Computed values

Crystal; Symmetry; Case; Functional; Remark; Result; expt.
La-Ru-Zn compound LaRuZn3; #11; -; r2SCAN; -; "energy above the convex hull 85 meV atom⁻¹; E_coh 3.18 eV per atom; electronic density of states at the Fermi level N(E_F) 0.46 per eV per atom; Sommerfeld constant without mass enhancement 5.40 mJ/(mol K²); ρ 8.08 g/cc"; -
HfZrV2Se8; C2/m; sheet, 2 layers; PBEsol+DMFT; -; electronic specific-heat coefficient γ 57.83 mJ/(mol K²); -
TiNi2In; P4/mmm; -; PBEsol+DMFT; -; electronic specific-heat coefficient γ 6.272 mJ/(mol K²); -
BaMn2O8; #70; -; r2SCAN; -; "vibrational entropy S_vib at T = 50 K 23 J/(mol K); vibrational entropy S_vib at T = 100 K 65 J/(mol K); vibrational entropy S_vib at T = 200 K 148 J/(mol K); vibrational entropy S_vib at T = 298 K 220 J/(mol K); vibrational entropy S_vib at T = 600 K 380 J/(mol K); vibrational entropy S_vib at T = 1000 K 512 J/(mol K)"; -
Na3SrEu2Sb2As; Amm2; -; r2SCAN+rVV10; -; "energy above the convex hull 26 meV atom⁻¹; E_coh 3.10 eV per atom; electronic density of states at the Fermi level N(E_F) 0.015 per eV per atom; Sommerfeld constant without mass enhancement 0.36 mJ/(mol K²); ρ 4.94 g/cc; SOC-corrected formation energy -1.007 eV per atom"; -
ilmenite-type VCuO3; #148; -; r2SCAN; -; "heat capacity at constant volume (50 K) 14.0 J/(mol K); heat capacity at constant volume (100 K) 39.5 J/(mol K); heat capacity at constant volume (200 K) 76.5 J/(mol K); heat capacity at constant volume (298 K) 96.0 J/(mol K); heat capacity at constant volume (600 K) 116.0 J/(mol K); heat capacity at constant volume (1000 K) 121.5 J/(mol K)"; -
C3H5NS2; #2; -; r2SCAN+rVV10; -; "vibrational entropy S_vib at T = 50 K 23 J/(mol K); vibrational entropy S_vib at T = 100 K 55 J/(mol K); vibrational entropy S_vib at T = 200 K 103 J/(mol K); vibrational entropy S_vib at T = 298 K 142 J/(mol K); vibrational entropy S_vib at T = 600 K 241 J/(mol K); vibrational entropy S_vib at T = 1000 K 340 J/(mol K)"; -
La-Ni-Zn compound La2NiZn; #11; -; r2SCAN, harmonic; -; "edge wavenumber ratio ν_high/ν_low for the first gap in the r2SCAN lattice vibration spectrum (1 in the absence of a gap) 1.08; phonon zero-point energy computed with the r2SCAN functional 18.8 meV atom⁻¹; r²SCAN-calculated S_vib at 298 K 182.0 J/(mol K)"; -
Pt4CoAl5; P4/mmm; -; PBEsol+DMFT; -; electronic specific-heat coefficient γ 13.50 mJ/(mol K²); -
Mg-Ti-Pt compound MgTiPt2; #123; -; PBEsol+DMFT; -; electronic specific-heat coefficient γ 9.832 mJ/(mol K²); -
Ta-Nb-Ag compound Ta2NbAg6; #166; -; PBEsol+DMFT; -; electronic specific-heat coefficient γ 6.147 mJ/(mol K²); -
Na5Zr2F13; C2/m; -; r2SCAN, harmonic, at constant volume; -; harmonic heat capacity at 298 K by r2SCAN 430 J/(mol K); -
ZnTeO4; #15; -; r2SCAN; -; "vibrational entropy S_vib at T = 50 K 10.8 J/(mol K); vibrational entropy S_vib at T = 100 K 31.8 J/(mol K); vibrational entropy S_vib at T = 200 K 76.8 J/(mol K); vibrational entropy S_vib at T = 298 K 116.4 J/(mol K); vibrational entropy S_vib at T = 600 K 204.6 J/(mol K); vibrational entropy S_vib at T = 1000 K 276.6 J/(mol K)"; -
Ti-Cd compound TiCd; #129; -; PBEsol+DMFT; -; electronic specific-heat coefficient γ 3.622 mJ/(mol K²); -
Sr3Pd7Zn2; R-3m; -; r2SCAN; -; "energy above the convex hull 0.0 meV atom⁻¹; E_coh 3.76 eV per atom; electronic density of states at the Fermi level N(E_F) 0.37 per eV per atom; Sommerfeld constant without mass enhancement 10.4 mJ/(mol K²); ρ 8.17 g/cc"; -
Mg-Cu-Zn compound Mg2Cu5Zn5; #47; -; r2SCAN; -; "energy above the convex hull 59 meV atom⁻¹; E_coh 2.62 eV per atom; electronic density of states at the Fermi level N(E_F) 0.34 per eV per atom; Sommerfeld constant without mass enhancement 9.5 mJ/(mol K²); ρ 6.61 g/cc"; -
In2AsSb; #115; -; PBEsol; -; "lowest Γ-point phonon frequency excluding acoustic modes (imaginary reported as negative) 40.96 1/cm; mean coefficient of linear thermal expansion at T = 300 K 5.221 10⁻⁶/K; Grüneisen parameter at 300 K 0.594; isobaric heat capacity at 300 K 96.32 J/(mol K); standard entropy at 298.15 K 168.32 J/(mol K)"; -
vanadium molybdenum germanide V5MoGe2; #115; -; r2SCAN, harmonic, at constant volume; -; harmonic heat capacity at 298 K by r2SCAN 182.4 J/(mol K); -
L10 PdMn; -; -; r2SCAN; -; "heat capacity at constant volume (50 K) 12.8 J/(mol K); heat capacity at constant volume (100 K) 32.2 J/(mol K); heat capacity at constant volume (200 K) 44.2 J/(mol K); heat capacity at constant volume (298 K) 47.2 J/(mol K); heat capacity at constant volume (600 K) 49.2 J/(mol K); heat capacity at constant volume (1000 K) 49.6 J/(mol K)"; -
La-Ir-Ga compound La2IrGa12; #125; -; r2SCAN; -; "energy above the convex hull 4 meV atom⁻¹; E_coh 3.78 eV per atom; electronic density of states at the Fermi level N(E_F) 0.20 per eV per atom; Sommerfeld constant without mass enhancement 7.2 mJ/(mol K²); ρ 7.39 g/cc; SOC-corrected formation energy -0.511 eV per atom"; -
calcium aluminum antimonide Ca3AlSb3; #62; -; r2SCAN+rVV10; -; "heat capacity at constant volume (50 K) 63.0 J/(mol K); heat capacity at constant volume (100 K) 121.1 J/(mol K); heat capacity at constant volume (200 K) 156.8 J/(mol K); heat capacity at constant volume (298 K) 165.9 J/(mol K); heat capacity at constant volume (600 K) 172.2 J/(mol K); heat capacity at constant volume (1000 K) 173.6 J/(mol K)"; -
magnesium cobalt germanide MgCoGe; #129; -; PBEsol+DMFT; -; electronic specific-heat coefficient γ 5.319 mJ/(mol K²); -
C54 titanium disilicide (TiSi2); #70; -1.6% (100) biaxial strain; PBEsol+DMFT; -; electronic specific-heat coefficient γ 2.814 mJ/(mol K²); TiSi2 (Fddd): Sommerfeld coefficient 3.36 mJ/(mol K²) (from 1.6 to 22 K, from the heat capacity, on a single crystal)
ScPt6Cu; P4/mmm; -; r2SCAN; -; "energy above the convex hull 10 meV atom⁻¹; E_coh 5.87 eV per atom; electronic density of states at the Fermi level N(E_F) 0.95 per eV per atom; Sommerfeld constant without mass enhancement 17.92 mJ/(mol K²); ρ 17.58 g/cc; SOC-corrected formation energy -0.593 eV per atom"; -
Na-Hg-Tl compound NaHg6Tl; #123; -; r2SCAN; -; "energy above the convex hull 8 meV atom⁻¹; E_coh 0.86 eV per atom; electronic density of states at the Fermi level N(E_F) 0.30 per eV per atom; Sommerfeld constant without mass enhancement 5.60 mJ/(mol K²); ρ 11.39 g/cc; SOC-corrected formation energy -0.104 eV per atom"; -
Hf-Ti-Ta-Nb compound Hf2Ti4TaNb2; #2; -; r2SCAN; -; "energy above the convex hull 86 meV atom⁻¹; E_coh 5.74 eV per atom; electronic density of states at the Fermi level N(E_F) 1.02 per eV per atom; Sommerfeld constant without mass enhancement 21.69 mJ/(mol K²); ρ 8.99 g/cc; SOC-corrected formation energy 0.069 eV per atom"; -
Rh-Sn compound RhSn4; #152; -; PBEsol+DMFT; -; electronic specific-heat coefficient γ 4.155 mJ/(mol K²); -
Pt-Ga-Sn compound Pt3Ga2Sn; #11; -; r2SCAN; -; "energy above the convex hull 84 meV atom⁻¹; E_coh 4.92 eV per atom; electronic density of states at the Fermi level N(E_F) 0.27 per eV per atom; Sommerfeld constant without mass enhancement 3.78 mJ/(mol K²); ρ 12.88 g/cc; SOC-corrected formation energy -0.555 eV per atom"; -
L10 PtV; -; -; PBEsol; doubtful: the smearing may have much effect on the result; "isobaric heat capacity at 300 K 48.40 J/(mol K); standard entropy at 298.15 K 63.38 J/(mol K)"; -
Hf-Be compound HfBe13; #226; -; r2SCAN; -; "energy above the convex hull 0.0 meV atom⁻¹; E_coh 4.17 eV per atom; electronic density of states at the Fermi level N(E_F) 0.18 per eV per atom; Sommerfeld constant without mass enhancement 6.0 mJ/(mol K²); ρ 3.99 g/cc; SOC-corrected formation energy -0.186 eV per atom"; density 3.93 g/cm³ (X-ray)
copper chromium diselenide (CuCrSe2); #160; -; r2SCAN; -; "heat capacity at constant volume (50 K) 30.4 J/(mol K); heat capacity at constant volume (100 K) 64.4 J/(mol K); heat capacity at constant volume (200 K) 88.0 J/(mol K); heat capacity at constant volume (298 K) 94.0 J/(mol K); heat capacity at constant volume (600 K) 98.4 J/(mol K); heat capacity at constant volume (1000 K) 99.2 J/(mol K)"; -
Ca-Pt-Ag compound Ca5Pt4Ag; #123; -; r2SCAN; -; "energy above the convex hull 42 meV atom⁻¹; E_coh 4.42 eV per atom; electronic density of states at the Fermi level N(E_F) 0.18 per eV per atom; Sommerfeld constant without mass enhancement 4.3 mJ/(mol K²); ρ 8.36 g/cc; SOC-corrected formation energy -0.768 eV per atom"; -